DFT results

Calculations on palladium boride (Pd₂B) in Pnnm with r²SCAN yield a zero point swelling of 0.59 % of volume, a volume at 300 K of 12.83 Å³/atom, a density at 300 K of 9.65 g/cm³, a static bulk modulus of 183 GPa, a bulk modulus at 0 K of 178 GPa and a bulk modulus at 300 K of 173 GPa. Experimentally, it has a volume of 12.47 Å³/atom (diffraction) and a density of 9.93 g/cm³ (orthorhombic, theoretical density). Calculations on PtSbS in P2₁3 with r²SCAN yield a zero point swelling of 0.35 % of volume, a volume at 300 K of 20.47 Å³/atom, a density at 300 K of 9.43 g/cm³, a static bulk modulus of 110 GPa, a bulk modulus at 0 K of 108 GPa and a bulk modulus at 300 K of 106 GPa.